DFT results

With HSE06, we obtain for Ti3Ni [Pm-3n] a calculated VBM–CBM gap of 0.00 eV.
Calculations on orthorhombic Rb5SbO4Br2 [Amm2, #38] with HSE06 yield a calculated VBM–CBM gap of 3.86 eV.
With DD-r2SCANH, we obtain for orthorhombic CClF3 [Cmc2_1, #36] (external pressure of 6 GPa) a calculated VBM–CBM gap of 11.59 eV.
With LDA, we obtain for rhombohedral Be2Zn2STe3 [R3m, #160] (applied [11-20]–[0001] shear of +1.12%) a calculated VBM–CBM gap of 0.70 eV.
With GFN1-xTB (tight binding), we obtain for monoclinic GeSi5 [P2/c, #13] a calculated VBM–CBM gap of 0.33 eV.
Calculations on orthorhombic Sr2DyCu2GaO7 [Ima2, #46] with HSE06 (remark: 4f levels left out) yield a calculated VBM–CBM gap of 2.79 eV.
With PBEsol, we obtain for monoclinic ScNb5C6 [C2/m, #12] a calculated VBM–CBM gap of 0.00 eV.
Calculations on Ni2In3 [P-3m1] (+2% biaxial strain in the (11-20) plane) with HSE06 yield a calculated VBM–CBM gap of 0.00 eV.
Calculations on rhombohedral Na4Ce3PmS8 [R-3m, #166] with HSE06 (remark: 4f levels left out) yield a calculated VBM–CBM gap of 2.85 eV.
Calculations on monoclinic Na3Ce2USe6 [C2/m, #12] with HSE06 yield a calculated VBM–CBM gap of 1.09 eV.
Calculations on Ag3Ga8 [Pm-3m] with r2SCAN yield a calculated VBM–CBM gap of 0.00 eV.
With HSE06, we obtain for wurtz-stannite AgCd2GaS4 (ε_[001] = -1.2%, uniaxial) a calculated VBM–CBM gap of 2.29 eV. Experiment gives unstrained AgCd2GaS4 (Pmn21) a band gap of 2.15 eV (300 K).
Calculations on cubic VPd7 [Fm-3m, #225] with HSE06 yield a calculated VBM–CBM gap of 0.00 eV.
With GW (G0W0 from r2SCAN), we obtain for orthorhombic NaCl3 [Pnma, #62] a calculated VBM–CBM gap of 5.30 eV.
With HSE06, we obtain for orthorhombic Ca2InAlO5 [Cmc2_1, #36] a calculated VBM–CBM gap of 4.68 eV.
Calculations on trigonal Ge5Si [P3m1, #156] (ε_[0001] = -0.8%, uniaxial) with LDA yield a calculated VBM–CBM gap of 0.26 eV.
Calculations on tetragonal YRu2GeSi [I4mm, #107] (under biaxial strain of +3% in the (001) plane, other dimensions fixed) with HSE12+SOC yield a calculated VBM–CBM gap of 0.00 eV.
Calculations on rhombohedral In3GaPAs3 [R3m, #160] (external pressure of 4 GPa) with AM05 (remark: doubtful: the gap is so narrow that the bands may be crossed or inverted) yield a calculated VBM–CBM gap of 0.02 eV.
Calculations on wurtzite InN [P63mc] (+3% uniaxial strain along [1-100], other dimensions held) with r2SCAN yield a calculated VBM–CBM gap of 0.00 eV. When unstrained InN (P63mc) is measured, the band gap is 0.7 eV (approximate).
Calculations on CdSeO4 [Pmn21] (on the lattice of MgSeO4) with LDA yield a calculated VBM–CBM gap of 2.26 eV.
With PBEsol, we obtain for orthorhombic Ca5Ga2P4 [Cmce, #64] a calculated VBM–CBM gap of 0.00 eV.
With r2SCAN, we obtain for the (10-11) surface of AlB2-type TaB2 [P6/mmm, #191] (film 12.4 angstroms in thickness) a calculated VBM–CBM gap of 0.00 eV. Experimentally, bulk TaB2 (P6/mmm) has a band gap of 0 eV (metallic, no gap).
With HSE06, we obtain for K2UNpS4 [P2/m] a calculated VBM–CBM gap of 0.68 eV.
Calculations on Ag2ZnTiS2Te2 [Fmm2] with TASK yield a calculated VBM–CBM gap of 0.36 eV.